Experimentally, MoGe2 (Pnma) has a volume of 15.65 Å³/atom (diffraction). Experimentally, MoGe2 (β, MoSi2 type, I4/mmm) has a density of 8.91 g/cm³ (X-ray). We ran r2SCAN on molybdenum digermanide (MoGe2) [Pnma] and found that its volume at 300 K is 15.84 Å³/atom, its density at 300 K is 8.43 g/cm³, its static bulk modulus is 171 GPa, its bulk modulus at 0 K is 168 GPa, its bulk modulus at 300 K is 165 GPa and its heat capacity at constant pressure at 300 K is 69.9 J/(mol K).
When Sr2Ca2P2O [I4/mmm] is calculated with r2SCAN, the vibrational entropy (50 K) is 19.6 J/(mol K), the vibrational entropy (100 K) is 68.6 J/(mol K), the vibrational entropy (200 K) is 154.7 J/(mol K), the vibrational entropy (298 K) is 216.3 J/(mol K), the vibrational entropy (600 K) is 332.5 J/(mol K) and the vibrational entropy (1000 K) is 420.0 J/(mol K).